Cs2CuMnI6 (space group I4/mmm); r2SCAN+rVV10; maximum site-projected spin moment: 4.342 μ_B
rhombohedral PtI2 (platinum(II) iodide) (space group R-3); r2SCAN; modulus of rigidity (G): 5 GPa; tensile modulus: 12 GPa
orthorhombic C2Cl4N3Bi (space group Cmcm); optB88-vdW (remark: doubtful: it includes the strain energy of another functional's geometry); E_form: 0.0 eV/atom
tetragonal intermetallic MnNi9Cu2 (space group P4/mmm); r2SCAN; modulus of rigidity (G): 90.4 GPa; tensile modulus: 236 GPa; Poisson coefficient: 0.30; ρ_calc: 9.06 g/cm^3; hydrostatic bulk modulus: 199 GPa; universal anisotropy index A^U: 1.2
monoclinic EuSO4Cl (space group P2_1/c); r2SCAN; Eu 5d partial density of states at the Fermi level per eV per Eu atom: 0.017; Eu 4f partial density of states at the Fermi level per eV per Eu atom: 2.26; S 3p partial density of states at the Fermi level per eV per S atom: 0.002; Cl 3p partial density of states at the Fermi level per eV per Cl atom: 0.49; O 2p partial density of states at the Fermi level per eV per O atom: 0.053
trigonal KGeO6I (space group P312); optB88-vdW; lowest zone-center optical phonon frequency (negative if imaginary): 124.3 cm^-1
monoclinic scandium hafnium nitride Sc5HfN4 (space group C2/m); PBEsol; modulus of rigidity (G): 110 GPa; tensile modulus: 266 GPa
CeO2(110) grown on LaGaO3(001); r2SCAN+rVV10; work of separation W_sep: 1.52 J/m^2; shortest interfacial contact distance: 2.29 Å; interfacial dipole shift: -1.54 eV
trigonal thallium cadmium plutonium bromide TlCdPuBr6 (space group P-31c); r2SCAN+U; magnetic moment on the plutonium atom: 4.82 μ_B
monoclinic intermetallic Au6Al2Sn (space group C2/m); r2SCAN; Drude plasma energy ħΩ_p: 6.35 eV; Fermi velocity vF (rms): 9.93 ×10⁵ m/s; figure of merit ρ0λ: 12.7 ×10⁻¹⁶ Ω m²; plasma frequency along the direction where it is lowest: 5.01 eV; largest principal plasma frequency: 7.03 eV; ρ × λ (best axis): 10.7 ×10⁻¹⁶ Ω m²
monoclinic calcium magnesium hydride Ca2Mg3H10 (space group C2/m); r2SCAN; mh at 4° to [001]: 0.61 m₀; b-axis hole mass mh,b: 1.3 m₀; mh* (4° from a*): 1.8 m₀
ussingite (Na2AlSi3O9H); r2SCAN; C11: 125 GPa; C12: 34.2 GPa; C13: 31.8 GPa; C22: 97.7 GPa; C23: 34.7 GPa; C33: 77.3 GPa
ZnBeSe2 (space group P-4m2), at 600 K; r2SCAN; third- to second-order force ratio F3/F2 in percent at classical thermal displacements: 25; percentage share of four-phonon interactions in the scattering of heat-conducting phonons: 17; coherences' conductivity κC as a percentage of total lattice thermal conductivity: 1
CoAl3O6 (space group R3); r2SCAN+U; E_above_hull: 23 meV atom⁻¹; ρ_calc: 4.60 g/cm^3
tetragonal calcium rhodium silver antimonide Ca2Rh4AgSb3 (space group P-4m2); r2SCAN; electronic density of states at the Fermi level N(EF): 0.56 per eV per atom
BaMgInGa2 (space group I-4m2); r2SCAN; C11: 88.8 GPa; C12: 22.7 GPa; C13: 26.7 GPa; C33: 82.2 GPa; C44: 46.5 GPa; C66: 34.4 GPa
monoclinic copper tungsten oxide Cu2WO5 (space group C2/m), (100)-oriented surface, terminated by 2 O over Cu, from the bulk band edges; r2SCAN; valence band maximum below the vacuum level: 6.2 eV
orthorhombic VBaSi2O7 (space group Cmcm), at 300 K; r2SCAN+U; a-axis lattice thermal conductivity of a single 100 nm grain: 5.5 W/(m K); κL along b in a single 100 nm grain: 2.2 W/(m K); phonon thermal conductivity in the c direction inside one 100 nm grain: 5.4 W/(m K)
tetragonal magnesium hafnium platinum antimonide MgHfPt2Sb2 (space group I-42d), electrons in the conduction band; HSE06 with spin–orbit coupling; thermopower S with 1e+18 carriers/cm³ at 300 K: -158 μV K⁻¹; thermopower S with 1e+19 carriers/cm³ at 300 K: -73 μV K⁻¹; thermopower S with 1e+20 carriers/cm³ at 300 K: -42 μV K⁻¹
tetragonal intermetallic Nb4AgAu5 (space group P4/mmm); r2SCAN; ⟨q_Bader⟩(Nb): 1.04 e; ⟨q_Bader⟩(Ag): 0.12 e; ⟨q_Bader⟩(Au): -0.86 e
cubic vanadium hydride V3H4 (space group Fd-3m); r2SCAN; net spin moment: 0.2 μB/atom
tetragonal intermetallic ScMg4Rh5 (space group P4/mmm); r2SCAN; Sc-site Vzz: -0.08 ×10²¹ V/m²; electric field gradient asymmetry η at the scandium nucleus: 0.00; abs(CQ) for Sc: 0.432 MHz; highest nuclear quadrupole resonance frequency of scandium: 0.093 MHz
Ho2HgPb3 (space group Cmmm), (010) surface; r2SCAN; WF: 3.6 eV
Sn3(PO4)F3 (space group R3); r2SCAN; electron band mass: 1.40 m₀
body-centered tetragonal niobium dioxide (space group I4_1/a), at 300 K; r2SCAN; lattice component of thermal conductivity (κl): 6.2 W/(m K); kL (no isotope scattering): 6.2 W/(m K); κph with boundary scattering for 100 nm grains: 4.6 W/(m K); lattice thermal diffusivity (D_lat): 2.3 mm²/s; heat capacity at constant volume (Cv): 2.71 MJ/(m³ K); heat-capacity-weighted anharmonic phonon linewidth as a percentage of frequency: 2.4; vs observed: NbO2 (I41/a): thermal conductivity = 3 W/(m K) (film, 68 nm, in the basal plane, 295 K, time-domain thermoreflectance)
cubic Ba6CmO8 (space group Fm-3m); r2SCAN; E_above_hull: 41 meV atom⁻¹; E_coh: 5.40 eV/atom; ρ_calc: 6.15 g/cm^3; net magnetic moment: 6 μB per formula unit; formation energy with SOC: -2.835 eV/atom
orthorhombic manganese telluride Mn3Te4 (space group Cmmm), double counting: following, bands: pbesol, kelvin: 600; PBEsol+DMFT at 600 K; minimum of the magnetic-ion character at the VBM and at the CBM (DMFT, 0 if gapless or if the gap is set by a wide band): 0.00 %
monoclinic strontium vanadium oxide SrV3O8 (space group C2/m); r2SCAN+U; effective electron mass in the b direction: 1.1 m₀; effective mass of electrons along the crystallographic a axis: 1.6 m₀; electron effective mass perpendicular to the ab plane: 21 m₀
orthorhombic NaAuBr4·2H2O (space group Pnma); r2SCAN+rVV10; average volume per atom: 18 Å³ per atom; vs observed: volume = 18.96 Å³/atom (293 K, diffraction)
monoclinic C8HN4O2Rb (space group P2_1/c); r2SCAN+rVV10 shifted to the HSE06 gap; refractive index n (λ → ∞): 1.93; optical dielectric constant: 3.71; n(589 nm): 2.22; zero-frequency electronic birefringence Δn(0): 0.686; birefringence Δn at 589 nm: 1.271; direct-transition absorption onset at α = 1 × 10⁴ cm⁻¹: 2.38 eV
trigonal magnesium bismuth antimonide Mg3BiSb (space group P3m1); r2SCAN+rVV10; in-plane electron effective mass m*ab: 0.21 m₀; electron effective mass along the c axis: 0.18 m₀
tetragonal intermetallic CaCu6Sn2 (space group P4/mmm), tin-119 Mössbauer spectra; r2SCAN; Sn Mössbauer isomer shift with respect to CaSnO3 or SnO2: 1.78 mm/s; nuclear quadrupole splitting of Sn: -0.81 mm/s; Sn-site Vzz: 9.75 ×10²¹ V/m²; electric field gradient asymmetry η at the tin nucleus: 0.00